Task: estimate the DFT (r2SCAN) result for Ca2 Ir2 Zn3 in C2/m.
Answer: shear modulus 29.8 GPa, Young's modulus 78.4 GPa, Poisson ratio 0.31, density 8.10 g/cm³, hydrostatic bulk modulus 64.3 GPa and universal anisotropy index 2.5

Task: estimate the DFT (r2SCAN) result for cubic perovskite lanthanum aluminate.
Answer: shear modulus 144 GPa, Young's modulus 352 GPa, Poisson ratio 0.22, density 6.54 g/cm³, hydrostatic bulk modulus 212 GPa and universal anisotropy index 0.20
In the lab, LaAlO3 (R-3c) shows a bulk modulus of 195.8 GPa (average of Carpenter et al.'s measured elastic constants). In the lab, LaAlO3 (pseudocubic perovskite, R-3c) shows a density of 6.51 g/cm³ (single crystal, 298 K).

Q: What does DFT (r2SCAN) give for Be13 La1 in Fm3̄c?
A: The shear modulus is 119 GPa, the Young's modulus is 260 GPa, the Poisson ratio is 0.10, the density is 3.02 g/cm³, the hydrostatic bulk modulus is 108 GPa and the universal anisotropy index is 0.00.
Experimentally, Be13 La1 (Fm-3c) has a density of 2.98 g/cm³ (X-ray density).

Q: What does DFT (r2SCAN) give for Fe2As3P in Pm?
A: The shear modulus is 135 GPa, the Young's modulus is 315 GPa, the Poisson ratio is 0.17, the density is 7.07 g/cm³, the hydrostatic bulk modulus is 156 GPa and the universal anisotropy index is 0.41.

Task: estimate the DFT (r2SCAN) result for Fe3 Ga1 Ni6 in P2₁/m.
Answer: shear modulus 86 GPa and Young's modulus 224 GPa

Q: What does DFT (r2SCAN) give for La1 O4 Rb1 Ti1 in P4/nmm?
A: The shear modulus is 43.4 GPa, the Young's modulus is 112 GPa, the Poisson ratio is 0.29, the density is 5.38 g/cm³, the hydrostatic bulk modulus is 84.8 GPa and the universal anisotropy index is 1.3.

Task: estimate the r2SCAN+rVV10 result for Ca₂CrSiO₇·3H₂O in R3.
Answer: shear modulus 31 GPa and Young's modulus 80 GPa

Q: What does DFT (r2SCAN) give for Co2 Nb1 Si1 in Fm3̄m?
A: The shear modulus is 88 GPa and the Young's modulus is 233 GPa.

Task: estimate the DFT (r2SCAN) result for Cu3 Ga1 La3 in Cmcm.
Answer: shear modulus 17.8 GPa, Young's modulus 48.7 GPa, Poisson ratio 0.37, density 7.07 g/cm³, hydrostatic bulk modulus 60.7 GPa and universal anisotropy index 0.27

Task: estimate the DFT (r2SCAN) result for Hf5MnRh4 in P4/mmm.
Answer: shear modulus 60.3 GPa, Young's modulus 163 GPa, Poisson ratio 0.35, density 13.4 g/cm³, hydrostatic bulk modulus 187 GPa and universal anisotropy index 0.16

Q: What does DFT (r2SCAN) give for Ba1 C2 O6 Rb2 in R3̄m?
A: The shear modulus is 15 GPa and the Young's modulus is 41 GPa.

Task: estimate the DFT (r2SCAN) result for Lu2Nb2O7 in Fd-3m.
Answer: shear modulus 90.0 GPa, Young's modulus 234 GPa, Poisson ratio 0.30, density 8.10 g/cm³, hydrostatic bulk modulus 196 GPa and universal anisotropy index 0.28

Task: estimate the DFT (r2SCAN) result for ordered Mg₀.₅Zn₀.₅Pd in P4/mmm.
Answer: shear modulus 52.8 GPa, Young's modulus 139 GPa, Poisson ratio 0.32, density 8.50 g/cm³, hydrostatic bulk modulus 126 GPa and universal anisotropy index 1.2

Task: estimate the DFT (r2SCAN) result for Pd1 Ta4 W3 in Pmmm.
Answer: shear modulus 90.0 GPa, Young's modulus 241 GPa, Poisson ratio 0.34, density 17.1 g/cm³, hydrostatic bulk modulus 248 GPa and universal anisotropy index 0.07

Task: estimate the r2SCAN+rVV10 result for CuPt-ordered InAs₀.₅P₀.₅.
Answer: shear modulus 31.1 GPa, Young's modulus 80.5 GPa, Poisson ratio 0.29, density 5.20 g/cm³, hydrostatic bulk modulus 65.1 GPa and universal anisotropy index 0.70

Task: estimate the DFT (r2SCAN) result for Ir2 Pd3 in R3̄m.
Answer: shear modulus 100 GPa, Young's modulus 264 GPa, Poisson ratio 0.32, density 16 g/cm³, hydrostatic bulk modulus 247 GPa and universal anisotropy index 0.75

Task: estimate the DFT (r2SCAN) result for C3 O1 Sc8 Se4 in R3̄m.
Answer: shear modulus 86.6 GPa, Young's modulus 210 GPa, Poisson ratio 0.21, density 4.71 g/cm³, hydrostatic bulk modulus 122 GPa and universal anisotropy index 0.03

Task: estimate the DFT (r2SCAN) result for Ni1 Pt2 in I4/mmm.
Answer: shear modulus 97.5 GPa, Young's modulus 259 GPa, Poisson ratio 0.33, density 17.9 g/cm³, hydrostatic bulk modulus 247 GPa and universal anisotropy index 0.44

Task: estimate the DFT (r2SCAN) result for As4 Ni4 Ti1 Zr2 in Pm.
Answer: shear modulus 73.1 GPa, Young's modulus 188 GPa, Poisson ratio 0.29, density 7.44 g/cm³, hydrostatic bulk modulus 145 GPa and universal anisotropy index 0.10

Q: What does r2SCAN+rVV10 give for La4 Sb3 Te1 in I4/mmm?
A: The shear modulus is 33.6 GPa, the Young's modulus is 84.7 GPa, the Poisson ratio is 0.26, the density is 6.31 g/cm³, the hydrostatic bulk modulus is 59.0 GPa and the universal anisotropy index is 1.8.

Task: estimate the DFT (r2SCAN) result for beta-lutetium borate.
Answer: shear modulus 70 GPa and Young's modulus 184 GPa

Q: What does DFT (r2SCAN) give for C2 Cl9 Pr5 in P1̄?
A: The shear modulus is 18.3 GPa, the Young's modulus is 47.5 GPa, the Poisson ratio is 0.30, the density is 4.45 g/cm³, the hydrostatic bulk modulus is 36.0 GPa and the universal anisotropy index is 0.88.

Q: What does DFT (r2SCAN) give for ordered Y₃SiSe₀.₅S₁.₅ in C2/m?
A: The shear modulus is 54.3 GPa, the Young's modulus is 133 GPa, the Poisson ratio is 0.23, the density is 4.58 g/cm³, the hydrostatic bulk modulus is 81.1 GPa and the universal anisotropy index is 0.56.

Q: What does DFT (r2SCAN) give for Fe3Co7 in C2/m?
A: The shear modulus is 110 GPa and the Young's modulus is 280 GPa.